DFT results

O3-NaCoO2 (R-3m) was studied in r2SCAN+U, where its lattice thermal conductivity along a at 300 K by the Boltzmann equation in r2SCAN+U equals 53.02 W/(m K), its lattice thermal conductivity along b at 300 K by the Boltzmann equation in r2SCAN+U equals 53.02 W/(m K), its lattice thermal conductivity along c at 300 K by the Boltzmann equation in r2SCAN+U equals 16.11 W/(m K), its lattice thermal conductivity in its best direction at 300 K by the Boltzmann equation in r2SCAN+U equals 53.02 W/(m K), its free path beyond which half of the heat is carried at 300 K by the Boltzmann equation in r2SCAN+U equals 50.6 nm and its mean lattice thermal conductivity with one isotope of each element at 300 K by the Boltzmann equation in r2SCAN+U equals 40.74 W/(m K). Measurements on NaCoO2 (R-3m) find a thermal conductivity of 37 W/(m K) (in the basal plane, 300 K). MgMnO3 ilmenite was studied in r2SCAN+U (remark: without scattering by spins), where its lattice thermal conductivity along a at 300 K by the Boltzmann equation in r2SCAN+U equals 24.46 W/(m K), its lattice thermal conductivity along b at 300 K by the Boltzmann equation in r2SCAN+U equals 24.46 W/(m K), its lattice thermal conductivity along c at 300 K by the Boltzmann equation in r2SCAN+U equals 18.34 W/(m K), its lattice thermal conductivity in its best direction at 300 K by the Boltzmann equation in r2SCAN+U equals 24.46 W/(m K) and its mean lattice thermal conductivity with one isotope of each element at 300 K by the Boltzmann equation in r2SCAN+U equals 22.73 W/(m K).